Computed values

According to PBEsol+DMFT, Zr3MoIn2C2 [P3m1] has a Sommerfeld coefficient of 8.008 mJ/(mol K²).

At the PBEsol+DMFT level, VCo5Al2 [R-3m] shows a Sommerfeld coefficient of 129.84 mJ/(mol K²).

According to PBEsol+DMFT, MoP [P-6m2] (+1.5% shear strain between [11-20] and [1-100]) has a Sommerfeld coefficient of 2.000 mJ/(mol K²). When MoP (P-6m2) is measured, the Sommerfeld coefficient is 2.38 mJ/(mol K²) (from the heat capacity, on a single crystal).

At the PBEsol+DMFT level, CaMgCo4 [F-43m] (+1.5% uniaxial strain along [001]) shows a Sommerfeld coefficient of 126.24 mJ/(mol K²).

According to PBEsol+DMFT, Y2Co2CSi2 [C2/m] (at 1.5 GPa) has a Sommerfeld coefficient of 11.970 mJ/(mol K²).

At the PBEsol+DMFT level, LaFe4Al8 [I4/mmm] ((001)-plane biaxial strain: -1.5%) shows a Sommerfeld coefficient of 130.5 mJ/(mol K²).

At the PBEsol+DMFT level, LaRhSi3 [I4mm] shows a Sommerfeld coefficient of 3.820 mJ/(mol K²). In experiments on it, the Sommerfeld coefficient is 6.05 mJ/(mol K²) (at a low temperature, from the heat capacity, on a polycrystal).

At the PBEsol+DMFT level, a (10-10)-oriented CoPtCu4 surface [P-3m1] (6.7 Å thick film) shows a Sommerfeld coefficient of 50.256 mJ/(mol K²).

At the PBEsol+DMFT level, MoPt [Amm2] shows a Sommerfeld coefficient of 4.042 mJ/(mol K²).

According to PBEsol+DMFT, V4W [I4/m] has a Sommerfeld coefficient of 19.980 mJ/(mol K²).

At the PBEsol+DMFT level, A15 Nb3Pt [Pm-3n] shows a Sommerfeld coefficient of 15.792 mJ/(mol K²).

At the PBEsol+DMFT level, Mo2CrRuN4 [P-3m1] (9% unlike-species pairs, P-3m1 ordering) shows a Sommerfeld coefficient of 18.680 mJ/(mol K²).

At the PBEsol+DMFT level, ordered Ni2BiSbAs0.5P1.5 [P1] shows a Sommerfeld coefficient of 5.358 mJ/(mol K²).

At the PBEsol+DMFT level, CsCl-type FeAl (strained +4.5% in shear between [001] and [110]) shows a Sommerfeld coefficient of 11.234 mJ/(mol K²).

At the PBEsol+DMFT level, Ti2TaMoCo12 [Fmm2] shows a Sommerfeld coefficient of 79.01 mJ/(mol K²).

According to PBEsol+DMFT, TaVS2Se2 [R3m] has a Sommerfeld coefficient of 21.972 mJ/(mol K²).

According to PBEsol+DMFT, Cr3Si [Fm-3m] has a Sommerfeld coefficient of 16.460 mJ/(mol K²).

At the PBEsol+DMFT level, Pd4PtAg4 [I4/mmm] (-1% uniaxial strain along [001]) shows a Sommerfeld coefficient of 9.720 mJ/(mol K²).

At the PBEsol+DMFT level, Mo2AlC [P63/mmc] (on the lattice of Ta2AlC) shows a Sommerfeld coefficient of 5.748 mJ/(mol K²).

At the PBEsol+DMFT level, ordered Ba0.5Sr0.5RuO3 [Imm2] (uniaxial strain ε = -0.75% along [001]) shows a Sommerfeld coefficient of 35.180 mJ/(mol K²).

At the PBEsol+DMFT level, TiMoInC [P63mc] shows a Sommerfeld coefficient of 4.408 mJ/(mol K²).

According to PBEsol+DMFT, a sheet of HfZrVS6 [R3] (1 layer) has a Sommerfeld coefficient of 84.933 mJ/(mol K²).

According to PBEsol+DMFT, Cs2NiH5 [P4/mmm] has a Sommerfeld coefficient of 1.520 mJ/(mol K²).

According to PBEsol+DMFT, BaNiZn [P63/mmc] has a Sommerfeld coefficient of 3.858 mJ/(mol K²).

According to PBEsol+DMFT, Ta2CrFe [Fm-3m] ((001)-plane biaxial strain: +1%) has a Sommerfeld coefficient of 5.944 mJ/(mol K²).

According to PBEsol+DMFT, VZrTa2Ge2 [I4mm] has a Sommerfeld coefficient of 12.684 mJ/(mol K²).

At the PBEsol+DMFT level, BaFe2PAs [I4mm] (-0.75% uniaxial strain along [100]) shows a Sommerfeld coefficient of 9.660 mJ/(mol K²).

At the PBEsol+DMFT level, Fe2CoIr6 [P-31m] shows a Sommerfeld coefficient of 65.700 mJ/(mol K²).

According to PBEsol+DMFT, Mg2Ti3GaO8 [R-3m] has a Sommerfeld coefficient of 45.81 mJ/(mol K²).

At the PBEsol+DMFT level, W7Rh6 [R-3m] (in the unit cell of Hf7Rh6) shows a Sommerfeld coefficient of 30.54 mJ/(mol K²).

According to PBEsol+DMFT, MoPt2Ag [P4/mmm] has a Sommerfeld coefficient of 6.304 mJ/(mol K²).

At the PBEsol+DMFT level, W3Nb [Pm-3n] shows a Sommerfeld coefficient of 7.792 mJ/(mol K²).